DFT results

1. S₃Se₂TeZr₃ (P3m1): r2SCAN+D3(BJ) cell volume per atom 24.9 A^3/atom
2. rubidium iron molybdate (P-3m1): RPBE cell volume per atom 20.4 A^3/atom
3. CaMo₂O₄ (I4₁/amd), under uniaxial strain of +3.6% in the [100] direction: SOGGA11 cell volume per atom 11.9 A^3/atom
4. AlN₂Sc (C2/m): DFT-r2SCAN cell volume per atom 9.9 A^3/atom
5. AgCu3 (Pmmm): DFT-PBEsol cell volume per atom 12.7 A^3/atom
6. Al3B4N6As (R3m), +0.8% biaxial strain in the (0001) plane: DFT-PBEsol cell volume per atom 9.1 A^3/atom
7. Ca₃Cu₂Si₄Zn₂ (Immm): DFT-r2SCAN cell volume per atom 18.8 A^3/atom
8. monoclinic strontium aluminate: RPBE cell volume per atom 14.6 A^3/atom [lab value: volume 13.71 Å³/atom (diffraction)]
9. NiIrO4 (Cmmm): r2SCAN+U cell volume per atom 10.3 A^3/atom
10. In₂LaYZn₂ (P-3m1): DFT-r2SCAN cell volume per atom 24.3 A^3/atom
11. Cu₃LaO₆ (R-3): DFT-r2SCAN cell volume per atom 11.3 A^3/atom
12. AlCa₁₀NbO₅₀Si₁₀Ti₈ (P-1): DFT-r2SCAN cell volume per atom 11.5 A^3/atom